{"compound": "rhombohedral Hg2Zn4S5Se", "space_group": "#160", "method": "HSE", "lattice constant a [Å]": 3.976, "lattice constant c [Å]": 58.90, "density [g/cm³]": 5.573, "mean distance to the nearest neighbour [Å]": 2.385}
{"compound": "tetragonal Pt4Ni5", "space_group": "#139", "method": "r²SCAN", "lattice constant a [Å]": 7.846, "lattice constant c [Å]": 3.759, "density [g/cm³]": 15.41, "mean distance to the nearest neighbour [Å]": 2.520, "shortest distance between two atoms [Å]": 2.508}
{"compound": "FeGaAl", "space_group": "I4mm", "method": "GGA-PBEsol", "lattice constant a [Å]": 3.025, "density [g/cm³]": 6.651, "mean distance to the nearest neighbour [Å]": 2.500}
{"compound": "monoclinic Pd6PbSb", "space_group": "#12", "system": "P4/mmm atomic arrangement", "method": "r²SCAN", "lattice constant a [Å]": 8.123, "lattice constant b [Å]": 8.120, "lattice constant c [Å]": 4.030, "density [g/cm³]": 12.09, "mean distance to the nearest neighbour [Å]": 2.840}
{"compound": "orthorhombic AgCd2GaS4", "space_group": "#31", "method": "RPBE", "lattice constant a [Å]": 8.367, "lattice constant b [Å]": 7.095, "lattice constant c [Å]": 6.777, "measured": "a = 8.139, b = 6.939, c = 6.601 Å (293 K, diffraction, on the paper's own axes)"}
{"compound": "Ag5IO6", "space_group": "R-3c", "method": "LDA", "lattice constant a [Å]": 5.740, "lattice constant c [Å]": 32.272, "measured": "a = 5.937, c = 32.147 Å (diffraction)"}
{"compound": "RhSbSe", "space_group": "P213", "system": "Sn substituting for Sb, 1 in 16", "method": "r²SCAN", "lattice constant a [Å]": 6.224, "mean distance from the doped site to its 4 nearest neighbours [Å]": 2.648, "change in volume per atom [%]": 0.033}
{"compound": "tetragonal Zn3P2S8", "space_group": "#118", "method": "vdW-DF3-opt2", "lattice constant a [Å]": 7.731, "lattice constant c [Å]": 9.138, "measured": "a = 7.823, c = 9.053 Å (diffraction)"}
{"compound": "Mn5B2Si", "space_group": "I4/mcm", "method": "GGA-PBEsol", "lattice constant a [Å]": 5.499, "lattice constant c [Å]": 10.13, "density [g/cm³]": 7.032, "mean distance to the nearest neighbour [Å]": 2.109, "measured": "a = 5.61, c = 10.44 Å (powder)"}
{"compound": "orthorhombic Sc5Si2Sb", "space_group": "#69", "system": "titanium atom occupying a scandium lattice site (9-fold site), 1 out of 20", "method": "r²SCAN", "lattice constant a [Å]": 10.08, "lattice constant b [Å]": 10.11, "lattice constant c [Å]": 12.91, "mean distance from the doped site to its 9 nearest neighbours [Å]": 2.997, "change in volume per atom [%]": -1.098}
{"compound": "monoclinic Cu2SnTe3", "space_group": "#8", "system": "Imm2 atomic arrangement", "method": "r²SCAN", "lattice constant a [Å]": 7.483, "lattice constant b [Å]": 12.99, "lattice constant c [Å]": 4.362, "density [g/cm³]": 6.060, "mean distance to the nearest neighbour [Å]": 2.609, "measured": "Cu2SnTe3 (tetragonal): density 6.21 g/cm³"}
{"compound": "B3P2Sb", "space_group": "Imm2", "method": "r²SCAN", "lattice constant a [Å]": 3.361, "lattice constant b [Å]": 10.09, "lattice constant c [Å]": 4.782, "density [g/cm³]": 4.425, "mean distance to the nearest neighbour [Å]": 2.000, "shortest distance from B to its first shell of neighbours [Å]": 1.954}
{"compound": "rhombohedral Pb3CdSnS5", "space_group": "#160", "method": "HSE", "lattice constant a [Å]": 4.124, "lattice constant c [Å]": 50.53, "density [g/cm³]": 6.782, "mean distance to the nearest neighbour [Å]": 2.890, "shortest distance from Sn to its first shell of neighbours [Å]": 2.896, "longest distance from Sn to its first shell of neighbours [Å]": 2.910}
{"compound": "wurtzite-derived magnesium germanium nitride", "system": "indium atom occupying a germanium lattice site, 1 out of 8", "method": "r²SCAN", "lattice constant a [Å]": 5.561, "lattice constant b [Å]": 6.651, "lattice constant c [Å]": 5.216, "mean distance from the doped site to its 4 nearest neighbours [Å]": 2.108, "change in volume per atom [%]": 2.744}
{"compound": "Ti4MoWSe2Te10", "space_group": "Cm", "system": "-1% uniaxial strain along [010]", "method": "r2SCAN+rVV10", "lattice constant a [Å]": 13.93, "lattice constant b [Å]": 10.80, "lattice constant c [Å]": 6.305, "density [g/cm³]": 6.767, "mean distance to the nearest neighbour [Å]": 2.650, "shortest distance from Te to its first shell of neighbours [Å]": 2.726}
{"compound": "monoclinic Y4STe5", "space_group": "#12", "method": "GGA-PBEsol", "lattice constant a [Å]": 18.31, "lattice constant b [Å]": 4.162, "lattice constant c [Å]": 8.384, "density [g/cm³]": 5.479, "mean distance to the nearest neighbour [Å]": 2.942, "β of the conventional cell [°]": 103.4}